Q: What cell volume V has been measured for LaMg3 (Fm-3m, Z = 4, diffraction)?
A: 418.5 Å³, or 26.16 Å³ per atom.

Q: What cell volume V has been measured for CdGa2Se4 (I-4, Z = 2, diffraction)?
A: 353.9 Å³, or 25.28 Å³ per atom.